PtTe2 (P-3m1): theory against experiment

### Volume
| source | value | notes |
|---|---|---|
| experiment | 24.43 Å³/atom | diffraction |
| DFT-LDA | 23.79 Å³/atom | calculated |
| HSEsol | 24.17 Å³/atom | calculated |
| rMS-RPBEl | 24.74 Å³/atom | calculated |
| r2SCAN meta-GGA | 26.07 Å³/atom | calculated |
| PBEsol+SOC | 24.35 Å³/atom | calculated |
| MACE-MPA-0 (machine-learned potential) | 26.1 Å³/atom | calculated |
| rev-vdW-DF2 | 25.09 Å³/atom | calculated |
| DFT (PBEsol) | 24.22 Å³/atom | calculated |
| HSE06 hybrid DFT | 25.2 Å³/atom | calculated |
| rSCAN | 26 Å³/atom | calculated |
| PET-OMat-S (machine-learned potential) | 26.07 Å³/atom | calculated |
| WC | 24.42 Å³/atom | calculated |
| SCAN+rVV10 | 23.95 Å³/atom | calculated |
| DFT (PBE) | 25.93 Å³/atom | calculated |

### Heat capacity at 300 K
| source | value | notes |
|---|---|---|
| experiment | 75.4 J/(mol K) | heat capacity, moncheite, 298 K |
| DFT (PBEsol) | 74.04 J/(K mol PtTe2) | calculated |
| r²SCAN+rVV10 | 74.1 J/(K mol PtTe2) | calculated |

### Formation energy
| source | value | notes |
|---|---|---|
| experiment | -81 kJ/mol, or -0.28 eV/atom | formation enthalpy, powder, 298.15 K, calorimetry |
| experiment | -14 kcal/mol, or -0.202 eV/atom | formation enthalpy, 298 K |
| MACE-MPA-0 (machine-learned potential) | -0.443 eV/atom | calculated |
| PET-OMat-S (machine-learned potential) | -0.428 eV/atom | calculated |
| r²SCAN+D4 | -0.433 eV/atom | calculated |
| DFT (PBE) | -0.395 eV/atom | calculated |
| AM05 | -0.281 eV/atom | calculated |
| optB88-vdW | -0.371 eV/atom | calculated |
| RPA@r²SCAN | -0.412 eV/atom | calculated |
| DFT (PBEsol) | -0.421 eV/atom | calculated |
| r²SCAN+rVV10 | -0.427 eV/atom | calculated |
| vdW-DF-cx | -0.381 eV/atom | calculated |
| r2SCAN meta-GGA | -0.429 eV/atom | calculated |
| DFT-LDA | -0.423 eV/atom | calculated |
| PBE+D3(BJ) | -0.398 eV/atom | calculated |
| SevenNet-0 (machine-learned potential) | -0.438 eV/atom | calculated |

### Lattice constant c
| source | value | notes |
|---|---|---|
| experiment | 5.2 Å | CdI2 type (C6) |
| experiment | 5.19 Å | hexagonal |
| experiment | 5.201 Å | CdI2 type |
| experiment | 5.224 Å | trigonal 1T (CdI2 type), single crystal, X-ray diffraction |
| r²SCAN+rVV10 | 5.302 Å | calculated |
| rVV10 | 5.415 Å | calculated |
| DFT (PBE) | 5.37 Å | calculated |
| DFT (PBEsol) | 5.143 Å | calculated |
| PBE+D3(BJ) | 5.081 Å | calculated |
| DFT-LDA | 5.044 Å | calculated |
| r²SCAN+D3(BJ) | 5.262 Å | calculated |
| r2SCAN meta-GGA | 5.517 Å | calculated |
| rev-vdW-DF2 | 5.242 Å | calculated |

### Density
| source | value | notes |
|---|---|---|
| experiment | 10.16 g/cm³ | moncheite |
| experiment | 9.8 g/cm³ | CdI2 type, single crystal, slightly Pt-deficient, trace S, hydrostatic weighing |
| PBE+D3(BJ) | 10.35 g/cm³ | calculated |
| DFT (PBEsol) | 10.3 g/cm³ | calculated |
| rev-vdW-DF2 | 9.933 g/cm³ | calculated |
| DFT-LDA | 10.63 g/cm³ | calculated |
| r2SCAN meta-GGA | 9.56 g/cm³ | calculated |
| optB86b-vdW | 9.96 g/cm³ | calculated |
| rVV10 | 9.377 g/cm³ | calculated |
| r²SCAN+D3(BJ) | 10.05 g/cm³ | calculated |
| DFT (PBE) | 9.614 g/cm³ | calculated |
| vdW-DF3-opt2 | 9.98 g/cm³ | calculated |
| r²SCAN+D4 | 9.91 g/cm³ | calculated |
| optB88-vdW | 9.63 g/cm³ | calculated |
| r²SCAN+rVV10 | 9.97 g/cm³ | calculated |
| vdW-DF-cx | 10.18 g/cm³ | calculated |

### Thermal expansion at 300 K
| source | value | notes |
|---|---|---|
| experiment | 27 10⁻⁶/K | Cd(OH)2 type, powder, along c, 293 to 864 K, high-temperature X-ray diffraction |
| experiment | 5.8 10⁻⁶/K | Cd(OH)2 type, powder, along a, 293 to 1143 K, high-temperature X-ray diffraction |
| DFT (PBEsol) | 10.03 10⁻⁶/K | calculated |
| r²SCAN+rVV10 | 11.7 10⁻⁶/K | calculated |

### Entropy at 300 K
| source | value | notes |
|---|---|---|
| experiment | 122 J/(mol K) | standard entropy, 298.15 K, relaxation and adiabatic calorimetry from 2 K |
| experiment | 120.9 J/(mol K) | standard entropy, single crystal, 298 K |
| experiment | 28.92 cal/(mol K) | standard entropy, 298 K |
| DFT (PBEsol) | 121.8 J/(K mol PtTe2) | calculated |

### Lattice constant a
| source | value | notes |
|---|---|---|
| experiment | 4.01 Å | CdI2 type (C6) |
| experiment | 4.02 Å | CdI2 type (C6) |
| experiment | 4.018 Å | CdI2 type |
| experiment | 4.025 Å | trigonal 1T (CdI2 type), single crystal, X-ray diffraction |
| r²SCAN+D3(BJ) | 4.04 Å | calculated |
| DFT-LDA | 4.012 Å | calculated |
| r²SCAN+rVV10 | 4.045 Å | calculated |
| rVV10 | 4.123 Å | calculated |
| r2SCAN meta-GGA | 4.046 Å | calculated |
| DFT (PBEsol) | 4.044 Å | calculated |
| DFT (PBE) | 4.086 Å | calculated |
| rev-vdW-DF2 | 4.071 Å | calculated |
| PBE+D3(BJ) | 4.05 Å | calculated |

### Plasma energy
| source | value | notes |
|---|---|---|
| experiment | 3.43 eV | in the basal plane, 10 K, Drude-Lorentz fit to infrared conductivity |
| r²SCAN+rVV10, from the optical spectrum | 4.12 eV | calculated |
| r²SCAN, from the optical spectrum | 4.29 eV | calculated |
| DFT-LDA | 5.066 eV | calculated |
| vdW-DF-cx | 4.716 eV | calculated |
| r2SCAN meta-GGA | 3.55 eV | calculated |
| PBEsol + SOC | 4.5 eV | calculated |
| r²SCAN+rVV10, from the Fermi surface | 4.08 eV | calculated |
| r²SCAN+D4, from the Fermi surface | 3.98 eV | calculated |
| optB88-vdW | 4.496 eV | calculated |
| DFT (PBE) | 4.163 eV | calculated |
| PBE+D3(BJ) | 4.995 eV | calculated |
| DFT (PBEsol) | 4.75 eV | calculated |
| the bands' velocities (r²SCAN, with PBEsol's spin-orbit correction) | 3.39 eV | calculated |
| r²SCAN, from the Fermi surface | 4.34 eV | calculated |